{"compound": "2H-WSe₂", "space_group": "P6₃/mmc", "system": "+1.12% shear strain between [11-20] and [1-100]", "method": "r²SCAN", "directional harmonic mean hole mass ⟨1/m_h*⟩⁻¹ [m₀]": 0.842, "experiment": "WSe2 (1H monolayer, P63/mmc): hole mass = 0.4 m_e (monolayer, doped, scanning SET compressibility)"}
{"compound": "YCuW2O8", "space_group": "P-1", "system": "Zr on Y's site, in the growth that favours it most", "method": "r2SCAN with HSE06 band edges", "remark": "further charges may be stable", "formation energy for E_F in the middle of the band gap [eV]": 1.32}
{"compound": "Zr₆GaSb", "space_group": "Pm-3", "method": "LDA", "DOS within ~0.2 eV of E_F [states/eV per atom]": 1.326}
{"compound": "InAl3P3Sb", "space_group": "P3m1", "method": "HSE06", "speed of sound (shear waves, polycrystal) [km s⁻¹]": 3.341, "Θ_D (elastic) [K]": 384.8}
{"compound": "TaMnIrPt", "space_group": "Pmmm", "method": "r²SCAN", "Re(ε) at 633 nm": 15, "imaginary part of the dielectric function at 633 nm": 26}
{"compound": "FePdCu", "space_group": "P21/m", "method": "r²SCAN", "E_f [eV/atom]": -0.04}
{"compound": "ZrAgZn₂", "space_group": "P4/mmm", "method": "r²SCAN", "distance between the nearest silver and zinc atoms [angstrom]": 2.72, "distance between the nearest zirconium and zinc atoms [angstrom]": 2.90}
{"compound": "LiNpBr₆", "space_group": "R-3", "method": "r2SCAN+U", "formation energy relative to the convex hull [meV atom⁻¹]": 91, "crystal density [g cm⁻³]": 4.75}
{"compound": "kaliochalcite (KCu₂H₃S₂O₁₀)", "method": "r2SCAN+U", "K-site V_zz [×10²¹ V/m²]": 0.67, "quadrupole asymmetry parameter for potassium": 0.95, "magnitude of the K quadrupole coupling constant [MHz]": 0.976, "K NQR frequency ν_NQR (highest line) [MHz]": 0.556, "Cu-site V_zz [×10²¹ V/m²]": -19.9, "quadrupole asymmetry parameter for copper": 0.04}
{"compound": "LiIrTe₂", "space_group": "R-3m", "method": "r²SCAN", "electron effective mass [m₀]": 0.47}
{"compound": "V₂F₇", "space_group": "C2/c", "method": "r2SCAN+U shifted to the HSE06 gap", "principal refractive index at 589 nm (axis nearly normal to the ab plane)": 1.55, "index of refraction at 9° to the a-axis for a wavelength of 589 nm": 1.62, "real part of the refractive index for E ∥ b at 589 nm": 1.70}
{"compound": "Ru(CO)₆(BF₄)₂", "space_group": "I4/m", "method": "r2SCAN + SOC", "valence-band spin splitting [meV]": 0.00, "coefficient α of the SOC-induced valence-band spin splitting [eV Å]": 0.00, "conduction-band spin splitting Δ_c [meV]": 0.00, "CB spin-splitting coefficient α [eV Å]": 0.00}
{"compound": "RbKS", "space_group": "Pnma", "system": "at 300 K", "method": "r2SCAN+rVV10", "50% quantile of the κ_L-weighted phonon frequency distribution [cm-1]": 33, "90% quantile of the κ_L-weighted phonon frequency distribution [cm-1]": 136}
{"compound": "MgIn₂SnAs₄", "space_group": "I-42m", "method": "LDA", "remark": "without LO-TO splitting", "highest Γ-point phonon frequency [cm-1]": 300}
{"compound": "La3Mg4Rh4", "space_group": "Immm", "method": "r²SCAN", "interband ε_2 at 3 eV": 13, "interband ε_2 at 5 eV": 5.6}
{"compound": "Ba2Pd(PO4)2", "space_group": "C2/m", "system": "(11-1) surface, ending in O over P, O, O, O and Ba, from the bulk band edges", "method": "HSE06", "valence band maximum below the vacuum level [eV]": 9.29}
{"compound": "Cs4BaF6", "space_group": "R-3c", "method": "r2SCAN shifted to the HSE06 gap", "direct optical absorption onset E_onset at 1 μm⁻¹ [eV]": 7.75, "calculated offset of the absorption onset above the band gap [eV]": 0.29, "direct optical absorption onset E_onset at 10 μm⁻¹ [eV]": 8.65, "α at 589 nm (direct transitions only) [per μm]": 0.00, "photovoltaic efficiency limit of a 0.5 μm film from direct optical transitions [%]": 0.0}
{"compound": "Be substituting for Ge or Si at the Si₀.₇₅Ge₀.₂₅/Si(110) heterointerface", "system": "0.6×10¹⁴ per cm²", "method": "r²SCAN", "remark": "the alloy is an ordered stand-in", "energy of segregation from the silicon interior to the interface [eV]": -0.29, "energy of segregation to the interface from within Si₀.₇₅Ge₀.₂₅ [eV]": 0.04}
{"compound": "V4O7F5", "space_group": "P1", "method": "r2SCAN+U and HSE06", "remark": "signs depend on the cell's orientation", "piezoelectric charge constant (d11) [pC/N]": 3.0, "piezoelectric charge constant (d12) [pC/N]": 0.4, "piezoelectric charge constant (d13) [pC/N]": -2.7, "piezoelectric charge constant (d14) [pC/N]": 4.3, "piezoelectric charge constant (d15) [pC/N]": -12.4, "piezoelectric charge constant (d16) [pC/N]": -10.2}
{"compound": "Li₂SrGeS₄", "space_group": "I-42m", "system": "Li_Ge, in the growth that favours it most", "method": "r2SCAN with HSE06 band edges", "defect formation energy of the -3 charge state for E_F at the valence band edge [eV]": 8.15}
{"compound": "Co₃InSnS₂", "space_group": "R-3m", "system": "n-type conduction", "method": "HSE06 + SOC", "max. power factor/τ (T = 300 K) [×10¹⁰ W/(m K² s)]": 36, "max. power factor/τ (T = 600 K) [×10¹⁰ W/(m K² s)]": 67, "max. power factor/τ (T = 900 K) [×10¹⁰ W/(m K² s)]": 85}
{"compound": "C8H6N3NaO2", "space_group": "C2/c", "method": "r2SCAN+rVV10", "rate of change of the band gap with pressure [meV/GPa]": -96.0, "calculated change in band gap per unit volumetric strain [eV]": 1.63, "calculated direct-gap volume deformation potential a_V [eV]": 1.41, "bulk modulus B [GPa]": 16.9}
{"compound": "GdGaO3", "space_group": "Pnma", "method": "PBEsol", "static relative permittivity": 21.7}
{"compound": "Ti5Ru", "space_group": "P63/mmc", "method": "r²SCAN", "CIELAB lightness L*": 78, "CIELAB red-green coordinate a*": 3, "yellowness (b*)": 2, "C*": 4}
{"compound": "Mg₂Cd₂TeSe₃", "space_group": "C2", "system": "In_Cd, in the growth that favours it most", "method": "r2SCAN+rVV10 with HSE06 band edges", "remark": "further charges may be stable", "defect formation energy of the +1 charge state for E_F at the valence band edge [eV]": -1.32, "defect formation energy of the -1 charge state for E_F at the valence band edge [eV]": 3.21}
{"compound": "sulvanite Cu₃NbTe₄", "space_group": "P-43m", "system": "elements: metals", "method": "r2SCAN+rVV10", "lowest antisite pair formation energy [eV]": 2.86}
{"compound": "Be3Mn3Se4Te2", "space_group": "P3m1", "method": "r²SCAN", "remark": "not the ground state", "DOS within ~0.4 eV of E_F [states/eV per atom]": 0.197, "near-E_F spin polarization [%]": -75.94, "largest on-site spin moment [μB]": 4.474}
{"compound": "ScCrI₆", "space_group": "P-31m", "method": "r2SCAN+U+rVV10", "formation energy relative to the convex hull [meV atom⁻¹]": 40, "crystal density [g cm⁻³]": 4.77, "ΔH_f (incl. SOC) [eV/atom]": -0.947}
{"compound": "InTaSe₂", "space_group": "P-6m2", "method": "r²SCAN", "magnitude of the Ta quadrupole coupling constant [MHz]": 922, "Ta NQR frequency ν_NQR (highest line) [MHz]": 198, "Se-site V_zz [×10²¹ V/m²]": 2.05, "quadrupole asymmetry parameter for selenium": 0.00}
{"compound": "Ba₃HfTi₂O₉", "space_group": "P-3m1", "system": "p-type conduction", "method": "r2SCAN + SOC", "thermoelectric power at 900 K and a carrier density of 1e+18 cm⁻³ [μV/K]": 853, "thermoelectric power at 900 K and a carrier density of 1e+19 cm⁻³ [μV/K]": 654, "thermoelectric power at 900 K and a carrier density of 1e+20 cm⁻³ [μV/K]": 456, "thermoelectric power at 900 K and a carrier density of 1e+21 cm⁻³ [μV/K]": 258}
{"compound": "Cd₂ZnSe₂S", "space_group": "Cmc2₁", "method": "r2SCAN+rVV10", "shear elastic modulus [GPa]": 18.9, "Young's modulus [GPa]": 51.5, "Poisson's ratio σ": 0.36, "crystal density [g cm⁻³]": 5.31, "bulk modulus B [GPa]": 61.5, "universal anisotropy index A^U": 0.20}
{"compound": "Rb₃Cr(O₂)₄", "space_group": "I-42m", "method": "r²SCAN", "net magnetization [μB/atom]": 0.08}